First-principles data

compound	symmetry	observed	functional	remark	formation energy [eV/atom]
Nb-Ga-Al compound Nb4GaAl	P4/mcc, No. 124	-	r²SCAN	-	-0.28
Ge3S5Se	R3, No. 146	-	r2SCAN+rVV10	-	-0.33
Ba3PtO4	I4/mmm	-	r²SCAN	-	-2.29
RbAuCl4	C2/c	formation enthalpy -614 kJ/mol (isoperibol solution calorimetry)	r²SCAN	-	-1.12
AlGe3N5	P2_1, No. 4	-	r²SCAN	-	-0.45
calcium phosphide Ca5P8	C2/m, No. 12	-	rev-vdW-DF2	doubtful: it includes the strain energy of another functional's geometry	-0.97
SrCaSi4	P-3m1	-	PET-OMat-S (machine-learned potential)	-	-0.36
Ru-Rh-Al compound Ru3RhAl4	I4/mmm, No. 139	-	PET-OMAD-S (machine-learned potential)	-	-0.77